Calculated properties

Compound & Symmetry & Theory & Result & measured \\
\hline
Cs2NaAlBr6 & Fm-3m & PET-OMat-S (machine-learned potential) & G$_{Hill}$ 8.65 GPa; VRH Young's modulus 21.91 GPa; single-crystal elastic constant C11 27.67 GPa; single-crystal elastic constant C12 9.62 GPa; single-crystal elastic constant C44 8.41 GPa; Poisson's ratio ν$_H$ in the Hill approximation 0.266 & - \\
Sc$_2$RuAl & Fm-3m & PET-OMAD-S (machine-learned potential) & G$_{Hill}$ 38.63 GPa; VRH Young's modulus 104.0 GPa; single-crystal elastic constant C11 146.0 GPa; single-crystal elastic constant C12 96.65 GPa; single-crystal elastic constant C44 52.18 GPa; Poisson's ratio ν$_H$ in the Hill approximation 0.347 & - \\
LaPdGe$_2$Si & I4mm & PET-OMAD-S (machine-learned potential) & G$_{Hill}$ 35.59 GPa; VRH Young's modulus 95.29 GPa; single-crystal elastic constant C11 135.8 GPa; single-crystal elastic constant C12 80.15 GPa; single-crystal elastic constant C13 75.06 GPa; single-crystal elastic constant C33 154.1 GPa & - \\
ordered Ga$_{0.5}$Al$_{1.5}$BSb$_3$ & P3m1 & PBEsol & G$_{Hill}$ 33.69 GPa; VRH Young's modulus 85.50 GPa; single-crystal elastic constant C11 105.5 GPa; single-crystal elastic constant C12 37.58 GPa; single-crystal elastic constant C13 33.30 GPa; single-crystal elastic constant C33 138.0 GPa & - \\
Al$_4$P$_3$Bi & I-42m & r²SCAN & G$_{Hill}$ 44.38 GPa; VRH Young's modulus 111.6 GPa; single-crystal elastic constant C11 117.5 GPa; single-crystal elastic constant C12 55.76 GPa; single-crystal elastic constant C13 56.47 GPa & - \\
Pd$_8$AgAu & P2/m & EAM (force field) & G$_{Hill}$ 43.76 GPa; VRH Young's modulus 121.4 GPa; Poisson's ratio ν$_H$ in the Hill approximation 0.387; polycrystalline longitudinal sound velocity 4.329 km s⁻¹; aggregate shear-wave velocity V$_S$ 1.857 km s⁻¹; θ$_D$ from the mean sound velocity 252.6 K & - \\
NaPtPO$_4$ & I4/mcm & MACE-MPA-0+D3(BJ) (machine-learned potential) & G$_{Hill}$ 21.19 GPa; VRH Young's modulus 54.52 GPa; single-crystal elastic constant C11 60.39 GPa; single-crystal elastic constant C12 21.21 GPa; single-crystal elastic constant C13 21.02 GPa; single-crystal elastic constant C33 172.0 GPa & - \\
ordered Hg$_{0.5}$Zn$_{0.5}$Se$_{0.5}$Te$_{0.5}$ & R3m & PET-OMat-S (machine-learned potential) & G$_{Hill}$ 16.60 GPa; VRH Young's modulus 43.86 GPa; single-crystal elastic constant C11 64.06 GPa; single-crystal elastic constant C12 27.89 GPa; single-crystal elastic constant C13 26.50 GPa; single-crystal elastic constant C33 78.61 GPa & - \\
Ti$_4$AlGeC$_2$ & P-6m2 & PET-OMat-S (machine-learned potential) & G$_{Hill}$ 109.4 GPa; VRH Young's modulus 261.7 GPa; single-crystal elastic constant C11 288.7 GPa; single-crystal elastic constant C12 81.86 GPa; single-crystal elastic constant C13 63.13 GPa; single-crystal elastic constant C33 298.0 GPa & - \\
KRbZnSe$_2$ & Ima2 & MACE-MPA-0+D3(BJ) (machine-learned potential) & G$_{Hill}$ 8.03 GPa; VRH Young's modulus 21.77 GPa; highest Gamma-point phonon wavenumber of the calculated cell 218.4 cm-1; formation energy referenced to the Ibam phases of K$_2$ZnSe$_2$ and Rb$_2$ZnSe$_2$ 3.332 meV/atom; Poisson's ratio ν$_H$ in the Hill approximation 0.355; polycrystalline longitudinal sound velocity 3.043 km s⁻¹ & - \\
Zr$_6$InSi & P-6m2 & PET-OMAD-S (machine-learned potential) & G$_{Hill}$ 32.25 GPa; VRH Young's modulus 88.03 GPa; single-crystal elastic constant C11 142.4 GPa; single-crystal elastic constant C12 109.4 GPa; single-crystal elastic constant C13 71.75 GPa; single-crystal elastic constant C33 186.9 GPa & - \\
Ti$_3$C$_2$Ta & P6$_3$/mmc & SevenNet-0 (machine-learned potential) & G$_{Hill}$ 58.12 GPa; VRH Young's modulus 158.9 GPa; single-crystal elastic constant C11 337.6 GPa; single-crystal elastic constant C12 162.3 GPa; single-crystal elastic constant C13 132.0 GPa; single-crystal elastic constant C33 281.9 GPa & - \\
ScNbF$_8$ & Amm2 & PET-MAD-S 1.6+D3(BJ) (machine-learned potential) & G$_{Hill}$ 34.46 GPa; VRH Young's modulus 82.16 GPa; Poisson's ratio ν$_H$ in the Hill approximation 0.192; polycrystalline longitudinal sound velocity 4.701 km s⁻¹; aggregate shear-wave velocity V$_S$ 2.902 km s⁻¹; θ$_D$ from the mean sound velocity 419.1 K & - \\
FeSi & Pm-3m & r²SCAN & G$_{Hill}$ 130.7 GPa; VRH Young's modulus 337.2 GPa; single-crystal elastic constant C11 511.3 GPa; single-crystal elastic constant C12 146.8 GPa; single-crystal elastic constant C44 104.3 GPa; Poisson's ratio ν$_H$ in the Hill approximation 0.290 & FeSi (P213): shear modulus 116.5 GPa (ultrasonic interferometry with synchrotron X-rays), Young's modulus 310 GPa \\
Cu$_3$SbTeS$_3$ & R3m & SevenNet-0 (machine-learned potential) & G$_{Hill}$ 7.28 GPa; VRH Young's modulus 20.95 GPa; highest Gamma-point phonon wavenumber of the calculated cell 251.3 cm-1; formation energy referenced to the P-43m phases of Cu$_3$SbS$_4$ and Cu$_3$SbTe$_4$ 22.52 meV/atom; Poisson's ratio ν$_H$ in the Hill approximation 0.439; polycrystalline longitudinal sound velocity 3.635 km s⁻¹ & - \\
BaCu$_2$P$_2$ & I4/mmm & PET-OMat-S (machine-learned potential) & G$_{Hill}$ 34.13 GPa; VRH Young's modulus 87.05 GPa; single-crystal elastic constant C11 135.3 GPa; single-crystal elastic constant C12 29.18 GPa; single-crystal elastic constant C13 49.00 GPa; single-crystal elastic constant C33 72.27 GPa & - \\